Simulation summary

Compound  Space group  Case  Theory  Remark  Result  expt.
triclinic C₁₄H₃₆Cd₂Cl₈N₆  P-1  -  r²SCAN+rVV10  -  formation energy relative to the convex hull 138 meV atom⁻¹; crystal binding energy relative to isolated atoms 3.92 eV/atom; volumetric mass density 1.87 g cm⁻³  -
hexagonal Sc₃RhPdGa₃Ge  P-6  -  r2SCAN  -  theoretical Eg 0.00 eV  -
cubic nickel diphosphide (100) surface  -  nonmagnetic calculation  r2SCAN  -  E_surf 1.14 J/m²  -
orthorhombic Cu₂HgSnSe₄  Pmn2₁  T/K = 300  r²SCAN+rVV10  -  a-axis phonon thermal conductivity κph 1.8 W m-1 K-1; lattice thermal conductivity along [010] 1.5 W m-1 K-1; lattice thermal conductivity along the c axis 1.7 W m-1 K-1  -
monoclinic In₂GaAlSb₂As₂  Cm  -  PBEsol  -  V/N 28.4 Å3/atom  -
hexagonal SrCu₂Ga₃  P6/mmm  -  r2SCAN  -  principal component of the electric field gradient at the strontium site 3.95 ×10²¹ V/m²; EFG asymmetry parameter η at the Sr site 0.00; size of the Sr NMR quadrupolar coupling CQ 29.1 MHz; position of the highest-frequency peak in the strontium NQR spectrum 4.85 MHz; principal component of the electric field gradient at the copper site -0.70 ×10²¹ V/m²; EFG asymmetry parameter η at the Cu site 0.00  -
CaCu6Sn2  P4/mmm  -  r2SCAN  -  E_f -0.10 eV/atom  -
R3m BaTiO3(11-20) on Fm-3m PbS(100)  -  -  r²SCAN+rVV10 with HSE06 band edges  -  VBO (BaTiO₃ − PbS) -2.50 eV  -
monoclinic HfZr₃Si₄  Pm  -  r2SCAN  -  E_f -0.95 eV/atom  -
ZrMo2SiC4  P3m1  +1% biaxial strain in the (10-10) plane  LDA  -  DOS near EF (about ±0.2 eV) 0.346 states/eV per atom  -
orthorhombic KCoUTe₃  Cmcm  -  r²SCAN+rVV10  -  D(EF) with spin-orbit interaction 0.38 per eV per atom  -
monoclinic Sm₃Ru₂Ge₄  C2/m  -  r2SCAN  -  Ge 4p electron count per atom (filled states) 2.8; band center ε_4p − EF of occupied Ge states -2.91 eV  -
Ba3Tb2O5Cl2  I4/mmm  electrons  r²SCAN + spin-orbit coupling  -  maximum S²σ/τ at 300 K 3.7 ×10¹⁰ W/(m K² s); maximum S²σ/τ at 600 K 8.8 ×10¹⁰ W/(m K² s); maximum S²σ/τ at 900 K 15 ×10¹⁰ W/(m K² s)  -
Mg3Ga7  C2/m  -  r2SCAN  -  Ga 4s partial density of states at the Fermi level per eV per Ga atom 0.11; Ga 4p partial density of states at the Fermi level per eV per Ga atom 0.30  -
triclinic SrZnCr(PO₄)₂ (01-1) surface  P-1  top layer 2 O, then O and Cr, from the bulk band edges  r²SCAN+U  -  surface EA 2.60 eV  -
tetragonal CsCaBrCl₂  P4/mbm  -  PBEsol+D3(BJ)  -  electron band mass 0.66 m_e  -
trigonal SnB₂O₃F₂  P31m  -  r²SCAN+rVV10  -  shortest B–F bond length 1.42 Å; shortest B–O bond length 1.47 Å; shortest Sn–O bond length 2.27 Å  -
orthorhombic TlRhUS₃  Cmcm  -  r2SCAN  -  U 5f electron count per atom (filled states) 2.9; band center ε_5f − EF of occupied U states -0.97 eV; S 3p electron count per atom (filled states) 4.3; band center ε_3p − EF of occupied S states -3.72 eV  -
cubic BaSrCaSeO₆  F-43m  -  r2SCAN  -  frequency of the strongest IR mode 450 cm^-1; band strength A of the most intense IR absorption 2039 km/mol; infrared intensity sum 7335 km/mol; highest infrared-active longitudinal optical mode frequency 720 cm^-1  -
Rh5Al6  Immm  -  r2SCAN  -  bulk modulus K 185 GPa  -
hexagonal AlS (aluminum monosulfide)  P6₃/mmc  -  r²SCAN+rVV10  -  vertical distance between the top and bottom atoms of a layer 4.69 Å; layer strain upon isolation from the bulk 0.0 %; interlayer d-spacing of the bulk 7.95 Å; shortest distance between atoms in adjacent layers 3.86 Å  -
monoclinic TaVO₅ (100) surface  P2₁/c  top layer O, then V and O, from the bulk band edges  r2SCAN  -  surface ionization potential 8.81 eV  -
Na2Pb3US6  C2/m  -  r²SCAN+rVV10  -  U-projected spin moment magnitude from a calculation with spin-orbit coupling 1.79 μB  -
La2Rh2PdSi3  Amm2  -  PET-MAD-S 1.6 (machine-learned potential)  -  Voigt–Reuss–Hill shear modulus 51.22 GPa; isotropic Young's modulus in the Voigt–Reuss–Hill (VRH) scheme 132.7 GPa; polycrystalline Poisson's ratio ν (Hill average) 0.295; speed of sound (longitudinal, polycrystalline) 4.899 km s⁻¹; polycrystalline transverse sound velocity 2.642 km s⁻¹; Debye temperature ΘD from the average sound velocity 328.6 K  -
Suzuki-type Na₆CdCl₈  -  Cdᵢ defect  r²SCAN with HSE06 band edges  further charges may be stable  unpaired electron number in the q = +2 state 0.00; unpaired electron number in the q = +1 state 1; unpaired electron number in the q = 0 state 0.00  -
rhombohedral Ga₃AlO₆  R-3  Mg_Al defect  r²SCAN with HSE06 band edges  -  free-to-bound emission linewidth at 300 K (electron capture in charge state 0) 0.72 eV  -
tetragonal BaEuAg₂S₂F₂  P4mm  -  r2SCAN  -  average Bader volume of Ag 18.6 Å³; average Bader volume of Ba 23.6 Å³; average Bader volume of Eu 18.8 Å³; average Bader volume of S 25.4 Å³; average Bader volume of F 13.8 Å³  -
monoclinic Hf₃Zr₂CN₄  C2/m  neutral C_N defect (next to 6 Hf), simulation box of 30 atoms  r2SCAN  -  DOS near EF (about ±0.4 eV) 0.245 states/eV per atom  -
orthorhombic Fe (iron)  Cmcm  -  r2SCAN  -  saturation magnetisation μ_0M_s 2.67 T; degree of spin polarisation at the Fermi energy -65 %  Fe (bcc, Im-3m): saturation magnetisation = 2.2 T
rhombohedral CSi₄  R-3m  -  HSE06  -  DOS near EF (about ±0.2 eV) 0.069 states/eV per atom  -
orthorhombic Sr₂Ga₅Sn  Cmcm  -  r2SCAN  -  optical absorption per unit volume of a small spherical particle in water between 400 and 700 nm 12 μm²/μm³; optical absorption per unit volume of a small spherical particle in water between 700 and 1350 nm 4.4 μm²/μm³  -
tetragonal Ag₃PO₄ (silver phosphate)  I-42m  -  r2SCAN  has imaginary modes  high-frequency dielectric constant 3.99; index of refraction 2.00; refractive index anisotropy (Δn) 0.006; sub-bandgap reflectance 0.111; electronic polarisability 13.6 Å³ per formula unit; highest infrared-active longitudinal optical mode frequency 1031 cm^-1  Ag3PO4 (P-43n): refractive index = 1.975 (powder, at 589 nm, grain immersion in index oils)